PBE+SOC run on cubic elemental rubidium (Rb) [#229], +0.8% biaxial strain parallel to (001) finished: average volume per atom = 74.3 A^3/atom; vs observed: unstrained Rb (Im-3m): volume = 87.10 Å³/atom (5 K, diffraction)
DFT-PBEsol run on NaCl-type strontium monosulfide finished: average volume per atom = 26.7 A^3/atom; vs observed: volume = 27.27 Å³/atom (diffraction)
PET-MAD-S 1.6 (machine-learned potential) run on rhombohedral CNNaS [#160] finished: average volume per atom = 19.7 A^3/atom; vs observed: CNNaS (Pnma): volume = 19.36 Å³/atom (diffraction)
DFT-PBE run on antiperovskite Ba3SnO [Pm-3m] finished: average volume per atom = 33.1 A^3/atom; vs observed: volume = 32.34 Å³/atom (diffraction)